Formula; Symmetry; Method; Average volume per atom [Å^3/atom]; measured
Ga2SnSi3O11; #1; rev-vdW-DF2; 14; -
Hf2Mo3; #166; HSE03; 18; -
Cr23C6; #225; r²SCAN; 11; volume = 10.41 Å³/atom (diffraction)
Ba2Sr4Ca3; Fmmm; r²SCAN; 56; -